Calculated properties

## BaIn2Se4 (space group I422)
r2SCAN meta-GGA results
atomic volume: 32 Å^3/atom

## rhombohedral KScP₂O₇ (space group R3)
r2SCAN meta-GGA results
atomic volume: 14 Å^3/atom
experiment: KScP2O7 (P21/c): volume 14.15 Å³/atom (293 K, diffraction)

## rhombohedral MgRhF₆ (space group R-3)
r2SCAN meta-GGA results
atomic volume: 12 Å^3/atom

## monoclinic Li₂NiMnO₄ (space group P2/m)
r²SCAN+U results
atomic volume: 9 Å^3/atom